Sc2AgNaTe2Se2 [P4/mmm] by r²SCAN -> density of states within about 0.4 eV of the Fermi level 0.246 states/eV per atom, energy of mixing from NaAgSc2Te4 and NaAgSc2Se4 in the P4/mmm structure 26.93 meV/atom
RuFe2Cl6 [C2/m] by r2SCAN+rVV10 -> computed least direct gap 0.72 eV
TlSbO2 [Imma] by HSE06+D3 -> computed least direct gap 2.84 eV, density 7.72 g/cm³, energy above competing phases 26 meV/atom
Be4TeSe3 [I-42m] by vdW-DF-cx -> density 4.51 g/cm³, energy above competing phases 23 meV/atom
L21 AlCu2Ti, under 16 GPa by EAM (force field) -> volume 12.7 Å³ per atom [expt.: AlCu2Ti (Fm-3m) at ambient pressure: volume = 13.66 Å³/atom (diffraction)]
α-MgCl2 [R-3m] by r2SCAN+U, scaled to measurement -> energy of Mn²⁺'s emission from r2SCAN+U 1.91 eV
CrLaKO3 [C2] by PBE+U -> computed band gap 1.29 eV
Cs2SiF6 [P6_3mc] by DD-r2SCANH with spin-orbit coupling -> excess of the least direct gap over the band gap by DD-r2SCANH 0.03 eV